elpasolite Cs2KInF6 (Fm-3m) by r2SCAN => net spin moment 0.00 μB per atom
AgZn2InTe4 (Pm) by r2SCAN+rVV10 => net spin moment 0.00 μB per atom
CrSiTe3 (R-3) by MS1 => net spin moment 0.60 μB per atom; vs measured: saturation moment per atom = 0.6 μB (layered van der Waals honeycomb, single crystal, 2 K, isothermal magnetization)
Ti<sub>2</sub>MnPt<sub>2</sub>CoAl<sub>2</sub> (No. 115) by PBEsol => net spin moment 0.13 μB per atom
Ti<sub>2</sub>SiC MAX phase by r2SCAN => net spin moment 0.00 μB per atom
Pb<sub>3</sub>Se<sub>2</sub>S (No. 164) by r2SCAN+rVV10 => net spin moment 0.00 μB per atom
La<sub>2</sub>ON (No. 166) by r2SCAN => net spin moment 0.00 μB per atom
Hf2Ni2Si3 (Cmcm) by r2SCAN => net spin moment 0.00 μB per atom
MnPdGa<sub>2</sub> (No. 123) by MS-B86bl (remark: not the ground state) => net spin moment 0.57 μB per atom
Ir<sub>2</sub>NiO<sub>6</sub> (No. 136), (001) face, 13.9 Å film by LDA => net spin moment 0.22 μB per atom
Y<sub>4</sub>GaS<sub>3</sub> (No. 139) by r2SCAN => net spin moment 0.00 μB per atom
Ni<sub>7</sub>Sn (No. 187), -1.2% biaxial strain in the (0001) plane by r2SCAN => net spin moment 0.43 μB per atom